DFT results

Formula & Space group & Case & Functional & Result & experiment \\
\hline
AlGa₂P₂As & Imm2, No. 44 & N_P (next to 2 Al and 2 Ga), site fraction 1/10 & PBE & calculated largest spacing between adjacent energy levels near the Fermi level 1.016 eV; calculated energy gap between occupied and unoccupied states 1.016 eV & - \\
K₃Ac₂Te₄I & R3̄m, No. 166 & - & r2SCAN+rVV10 & ρ 4.02 g/cc; E_hull (compound itself excluded from the hull) 95 meV atom⁻¹; cohesive energy of the solid 3.84 eV per atom & - \\
TlOCl & R-3m & - & r2SCAN+rVV10 & m_e* 0.21 m₀ & - \\
3R-TaSe2 & R3m & - & r2SCAN+rVV10 & volume per atom 22.4 Å³/atom & TaSe2 (P63/mmc): volume 21.75 Å³/atom (diffraction) \\
MnBe₄Al & F4̄3m, No. 216 & - & r²SCAN & ρ 3.41 g/cc; E_hull (compound itself excluded from the hull) -44 meV atom⁻¹; DOS at E_F 0.35 per eV per atom & - \\
OsPBr & P21/c & - & r2SCAN+rVV10 & ρ 8.59 g/cc; E_hull (compound itself excluded from the hull) 245 meV atom⁻¹; cohesive energy of the solid 4.69 eV per atom & - \\
Li & Im-3m & started as I-43d & WC & DOS near E_F (about ±0.4 eV) 0.471 states/eV per atom; energy relative to bcc 0.00 meV atom⁻¹ & - \\
lutetium oxyiodide (LuOI) & Amm2, No. 38 & - & r2SCAN+rVV10 & formation energy from the elements -2.91 eV per atom & - \\
Li₃Al₂ & R3̄m, No. 166 & - & r²SCAN & ρ 1.54 g/cc; E_hull (compound itself excluded from the hull) -8 meV atom⁻¹; cohesive energy of the solid 2.58 eV per atom; DOS at E_F 0.18 per eV per atom & - \\
CaAs₂O₆ & P3̄1m, No. 162 & - & WC & calculated E_g^dir 3.870 eV & - \\
LiC & Immm, No. 71 & at a pressure of 4 GPa & LDA & volume per atom 10.0 Å³/atom & LiC (Immm) at ambient pressure: volume 11.99 Å³/atom (diffraction) \\
YScB₄ & P6/mmm, No. 191 & - & anisotropic Eliashberg theory in r2SCAN & anisotropic Eliashberg T_c (r2SCAN) 0.6 K & - \\
ordered CuTe₀.₅Se₀.₅ & P4mm, No. 99 & - & r2SCAN+rVV10, from the optical spectrum & intraband plasma frequency 4.67 eV & - \\
wurtzite magnesium telluride & P6₃mc, No. 186 & - & PET-OMAD-S (machine-learned potential) & κ_l,avg (300 K) 8.482 W/(m K); basal-plane (⊥ c) lattice thermal conductivity at room temperature 8.026 W/(m K); lattice thermal conductivity κ_L along c at room temperature 9.393 W/(m K); κ_l,avg (300 K, no isotope scattering) 8.756 W/(m K) & - \\
Hg2CdCl4 & C2/m & - & HSE06+D3 & E_hull (compound itself excluded from the hull) 39 meV atom⁻¹ & - \\
cotunnite-type ZrO2 & Pnma & - & r²SCAN & volume per atom 10.1 Å³/atom & ZrO2 (P21/c): volume 11.70 Å³/atom (diffraction) \\
ordered AlAs₀.₅Sb₀.₅ & P4̄m2, No. 115 & ε_biax = -1% in the (001) plane & rSCAN & lowest ω_opt(Γ) (< 0 if imaginary) 85.45 1/cm & - \\
Sc₃Zr & P6₃/mmc, No. 194 & - & PBE & formation energy from the elements 0.01 eV per atom & - \\
ordered AlAs₀.₇₅P₀.₂₅ & P4̄3m, No. 215 & - & r²SCAN & m_e* 0.30 m₀ & - \\
SiB₄O₈ & R3, No. 146 & - & r²SCAN & formation energy from the elements -2.60 eV per atom & - \\
TcOsAl₂ & P4/nmm, No. 129 & - & r²SCAN & minimum over directions of the r2SCAN phonon-limited resistivity ρ at room temperature 21.02 μΩ-cm; maximum-to-minimum directional resistivity ratio from the r²SCAN functional 5.23; ρ_ph(77 K) from Ziman's formula with r2SCAN 3.93 μΩ-cm; temperature coefficient of the phonon-limited resistivity at room temperature in r2SCAN 0.376 % per K; Drude relaxation time at room temperature (r2SCAN) 13.6 fs; Drude plasma frequency calculated with r2SCAN 3.53 eV & - \\
Sr₃BiMn₃N₃ & Fmmm, No. 69 & - & r²SCAN & net magnetization 0.00 μ_B/atom & - \\
Y₂Si & R3̄m, No. 166 & - & r²SCAN & volume per atom 30.2 Å³/atom & - \\
TiWCN & R3m, No. 160 & - & SevenNet-l3i5 (machine-learned potential) & lowest ω_opt(Γ) (< 0 if imaginary) 106.0 1/cm & - \\